Computed values

HSE06 hybrid DFT run on ZrS2, sheet finished: theoretical max. energy gap near E_F = 2.054 eV, theoretical highest occupied to lowest unoccupied eigenvalue gap = 2.054 eV
HSE06 hybrid DFT run on Mg2Ni2RhO6 (space group C2/m) finished: theoretical electronic band gap = 0.69 eV
r2SCAN meta-GGA run on PdPtIn (space group P2_1/m) finished: bare conduction-electron plasma energy E_p = 6.46 eV, unscreened plasma energy (minimum over polarisation directions) = 6.08 eV, negative of the ratio of the real to the imaginary part of the permittivity at 633 nm = 0.45, fraction of incident sunlight absorbed by an opaque specimen = 35 %, luminous transmittance of a 10 nm thick film = 33 %, hyperbolic bandwidth = 0.00 eV
r2SCAN meta-GGA run on LiSmP4O12 (space group C2/c) finished: V/N = 12.6 Å^3/atom [experiment: volume = 12.56 Å³/atom (298 K, diffraction)]